DFT results

At the DFT (r2SCAN) level, V3AsN in Cmcm shows a shear modulus of elasticity of 80.6 GPa, an elastic modulus (E) of 207 GPa, a Poisson's ratio of 0.28, a calculated density of 6.62 g/cc, a bulk modulus of 150 GPa and a universal anisotropy index (5G_V/G_R + K_V/K_R − 6) of 1.0.
At the r2SCAN+rVV10 level, Fm-3m Al(110) on Cmcm BaCu4S3(011) shows a shortest distance across the interface of 2.38 Å and an interface dipole of 0.164 eV.
At the DFT (r2SCAN) level, Ba₄RuIr₂O₁₀ in Cmc2₁ shows a compression modulus of 109 GPa.
According to r2SCAN+rVV10, Sr₃SnTe₄ in P4/mmm has a m_e* in the ab plane of 0.14 m_0 and an electron effective mass along the c axis of 4.3 m_0.
According to DFT (r2SCAN), MgCoGa₅ in P4/mmm has a 3d orbital population per Co atom (occupied states) of 8.0, a band center ε_3d − E_F of occupied Co states of -1.80 eV, a 4s orbital population per Ga atom (occupied states) of 1.2, a band center ε_4s − E_F of occupied Ga states of -6.52 eV, a 4p orbital population per Ga atom (occupied states) of 2.2 and a band center ε_4p − E_F of occupied Ga states of -4.09 eV.
According to HSE06 + spin-orbit coupling, CB electrons in laitakarite (Bi₄Se₃) has a Seebeck coefficient (1e+18 cm⁻³ doping, 900 K) of -74 μV K⁻¹, a Seebeck coefficient (1e+19 cm⁻³ doping, 900 K) of -75 μV K⁻¹, a Seebeck coefficient (1e+20 cm⁻³ doping, 900 K) of -83 μV K⁻¹ and a Seebeck coefficient (1e+21 cm⁻³ doping, 900 K) of -61 μV K⁻¹.
According to DFT (r2SCAN), NbV₂Ir in Ama2 has an imaginary part of the interband dielectric function at 0.5 eV of 78, an imaginary part of the interband dielectric function at 0.75 eV of 87, an imaginary part of the interband dielectric function at 1 eV of 59, an imaginary part of the interband dielectric function at 1.25 eV of 45, an imaginary part of the interband dielectric function at 1.5 eV of 49 and an imaginary part of the interband dielectric function at 2 eV of 39.
According to PBEsol+DMFT at 600 K with a fixed double counting, paramagnetic, Ti₃NbC₂ in R3̄m has a band gap of the paramagnetic state from DMFT of 0.0 eV, a DMFT mass enhancement of 1.14, a DMFT Sommerfeld coefficient per mole of formula units of 11.4 mJ/(mol K²), a maximum instantaneous local moment along a single axis (DMFT) of 1.70 μ_B and a maximum single-axis long-lived local moment of the paramagnetic phase from DMFT of 0.09 μ_B.
According to DFT (r2SCAN), PdAgAu in I4mm has a calculated band gap including spin-orbit coupling of 0.00 eV.
According to MS-PBEl, TiAuGa₂ in P4/mmm has a D(E) averaged from about 0.2 eV below to about 0.2 eV above E_F of 0.454 states/eV per atom and an average electron speed at the Fermi level of 5.342 10⁵ m/s.
According to PET-MAD-S 1.6 (machine-learned potential), Ru₆Al₄SiGe in C2/m has a transverse wave speed c_T in a polycrystalline solid of 3.666 km s⁻¹ and an elastic-constant Debye temperature T_D of 515.2 K.
According to DFT (PBEsol), 1T-vanadium(IV) selenide in P3̄m1 (+1.6% biaxial strain in (0001), no Poisson relaxation) has a D(E) averaged from about 0.2 eV below to about 0.2 eV above E_F of 0.574 states/eV per atom, an average electron speed at the Fermi level of 2.314 10⁵ m/s, a spin polarisation of the electronic states near the Fermi level of 19.84 % and a max. atomic spin moment m_s of 0.842 μ_B.
At the hybrid DFT (HSE06) level, weberite-type La₃TaO₇(101) (top layer half a plane of O, then O and O, from the bulk band edges) shows an E_vac − E_VBM of 6.70 eV.
At the DFT (PBEsol) level, In₄GaN₂Sb₃ in R3m shows a wavenumber of the lowest-lying optical phonon at the Brillouin zone centre (negative if imaginary) of 20.11 cm⁻¹.
According to DFT (r2SCAN), Na2LiAlF6 in P21/c has a mean vibrational wavenumber of the Na sublattice of 184 cm⁻¹, a mean vibrational wavenumber of the Li sublattice of 349 cm⁻¹, a mean vibrational wavenumber of the Al sublattice of 472 cm⁻¹ and a mean vibrational wavenumber of the F sublattice of 311 cm⁻¹.
According to DFT (r2SCAN), SnSi₂N₄ in Fd3̄m has a ΔE_f of -0.63 eV atom⁻¹.
At the HISS level, Ti₂MoRuN₄ in P6̄m2 shows a mean atomic volume of 9.6 Å3/atom.
According to DFT (r2SCAN), VNiPt₆ in P4/mmm has an asymmetry parameter η of the V EFG tensor of 0.00, an electric field gradient V_zz at Ni of -9.61 ×10²¹ V/m² and an asymmetry parameter η of the Ni EFG tensor of 0.00.
At the r2SCAN+rVV10 level, AgV2Te4 in I41/amd shows a magnetic moment per atom of 0.52 μB/atom.
According to rVV10, H₂BiSbS₄ in Cm has a conduction-band effective mass of 0.37 m_0.
In the lab, GaN (P63mc) at ambient pressure shows a volume of 11.52 Å³/atom (diffraction). At the DFT (PBEsol) level, gallium mononitride (GaN) in R3m (at 5 gigapascals) shows a mean atomic volume of 11.1 Å3/atom.
At the MACE-MPA-0 (machine-learned potential) level, Sc2InTe in R-3m shows a wavenumber of the lowest-lying optical phonon at the Brillouin zone centre (negative if imaginary) of 97.66 cm⁻¹.
According to DFT (r2SCAN), Dy₂Mn₁₂P₇ in P6̄ has a shear modulus of elasticity of 78.0 GPa, an elastic modulus (E) of 181 GPa, a Poisson's ratio of 0.16, a calculated density of 6.75 g/cc, a bulk modulus of 88.8 GPa and a universal anisotropy index (5G_V/G_R + K_V/K_R − 6) of 0.06.
At the DFT (r2SCAN) level, SrGa₂SnO₆ in R3̄ shows an energy above the ground-state hull of 40 meV atom⁻¹, an energy of cohesion of 5.02 eV atom⁻¹, a calculated density of 5.27 g/cc and a formation energy with SOC of -2.243 eV atom⁻¹.
At the DFT (r2SCAN) level, Ca₂LaZn₄Si₄ in Immm shows a mean atomic volume of 19.9 Å3/atom.
At the r2SCAN+rVV10 level, CsSrSmBr₆ in P3̄1c shows a conduction-band effective mass of 9.50 m_0.
At the r2SCAN with HSE06 band edges level, a lithium-on-calcium substitution (Li_Ca) in burpalite (Na₂CaZrSi₂O₇F₂) (remark: further charges may be stable) shows a FWHM at 300 K of the luminescence from electron capture by a centre of charge 0 of 0.88 eV.
According to r2SCAN+rVV10 with HSE06 band edges, P4₂/mnm nickel fluoride (100)/Fm3̄m germanium telluride (100) has a valence band offset (NiF₂ relative to GeTe) of -4.36 eV and a conduction band offset (NiF₂ relative to GeTe) of 1.35 eV.
According to r2SCAN+rVV10, Rb2Pa2S5 in Cmce has an avg. Bader charge (Rb) of 0.81 e, an avg. Bader charge (Pa) of 2.16 e and an avg. Bader charge (S) of -1.19 e.
According to hybrid DFT (HSE06), Ir₂ZnGe in P4/mmm (remark: doubtful) has an average electron speed at the Fermi level of 3.763 10⁵ m/s.
According to r2SCAN+rVV10, SrRhBi in P21/m has a 4d orbital population per Rh atom (occupied states) of 8.6, a band center ε_4d − E_F of occupied Rh states of -2.10 eV, a 6s orbital population per Bi atom (occupied states) of 1.8, a band center ε_6s − E_F of occupied Bi states of -11.03 eV, a 6p orbital population per Bi atom (occupied states) of 3.9 and a band center ε_6p − E_F of occupied Bi states of -2.53 eV.
At the B3LYP level, YAlCl₆ in C2 (+2% isotropic strain within the (001) plane) shows a calculated direct band gap of 6.133 eV.